Simulation summary

Ba2Se5Si in Cm, No. 8 by HSE06 => calculated minimum direct band gap 1.82 eV, calculated energy gap including spin-orbit interaction 1.68 eV
CdCr4CuO8 in I-4m2, No. 119 by HSE06 => calculated minimum direct band gap 2.29 eV
FeNa4O6Zn in C2, No. 5 by HSE06 => calculated minimum direct band gap 1.13 eV
CCoLi2NaO7P in P21, No. 4 by HSE06 => calculated minimum direct band gap 4.89 eV
orthorhombic FeHoO3 by B3LYP (remark: 4f levels left out) => calculated minimum direct band gap 3.54 eV; vs measured: band gap 2.07 eV (orthorhombic GdFeO3-type perovskite, powder, 300 K, UV-Vis-NIR absorption)
wurtzite InP by HSE06 => calculated minimum direct band gap 1.48 eV, calculated energy gap including spin-orbit interaction 1.45 eV; vs measured: InP (P63mc): band gap 1.42 eV (nanostructure, 300 K, photoluminescence)
CoMnO6W in P-31c, No. 163 by HSE06 => calculated minimum direct band gap 2.93 eV, calculated energy gap including spin-orbit interaction 2.78 eV
CaO3Te in Pnma, No. 62 by HSE06 => calculated minimum direct band gap 4.74 eV, calculated energy gap including spin-orbit interaction 4.67 eV, calculated lowest direct bandgap including spin-orbit interaction 4.72 eV
AmCl3 in P63/m by HSE06 => calculated minimum direct band gap 2.70 eV
C11H7NO2 in P-1, No. 2 by HSE06 => calculated minimum direct band gap 2.75 eV, calculated energy gap including spin-orbit interaction 2.72 eV
Br3CsTi in C2/m, No. 12 by HSE06 => calculated minimum direct band gap 2.43 eV
B6CaO18SnSr6 in R-3, No. 148 by HSE06 => calculated minimum direct band gap 5.95 eV, calculated energy gap including spin-orbit interaction 5.88 eV, calculated lowest direct bandgap including spin-orbit interaction 5.95 eV
AlAs3In2 in Cc, No. 9 by r²SCAN => calculated minimum direct band gap 0.87 eV
CrMgS4V in Imma, No. 74 by HSE06 => calculated minimum direct band gap 1.74 eV
AsRuSb in P2/m, No. 10 by HSE06 => calculated minimum direct band gap 0.85 eV, calculated energy gap including spin-orbit interaction 0.35 eV, calculated lowest direct bandgap including spin-orbit interaction 0.81 eV
AgAlTe4Zn2 in I-42m, No. 121 by HSE06 => calculated minimum direct band gap 2.01 eV, calculated energy gap including spin-orbit interaction 1.76 eV